Crystal, Space group, System, Functional, E_f [eV atom⁻¹], observed
cubic perovskite CsCaCl₃, "Pm3̄m, cubic", -, MS2, -2.46, -
Mn₂Pt₉Ag, "P4/mmm, tetragonal", -, r²SCAN, -0.34, -
Hf3Ti3GeSi2, P-62m, -, r²SCAN, -0.77, -
CsTlTe₂, "I4/mcm, tetragonal", -, r2SCAN+rVV10, -0.70, -
LuScMn₂Ru₂Si₂Ge₂, "C222, orthorhombic", 1 + 1 superlattice, r²SCAN, -0.69, -
HfZr₆In, "P4/mmm, tetragonal", -, r²SCAN, -0.11, -
Pd₂Au₃In₃, "P6̄2m, hexagonal", -, SOGGA11, -0.34, -
CaTiO₃, "R3̄, rhombohedral", -, r2SCAN+U, -3.41, "CaTiO3 (Pnma): formation enthalpy = -3.442 eV/atom (298 K, Kubaschewski's thermochemical tables)"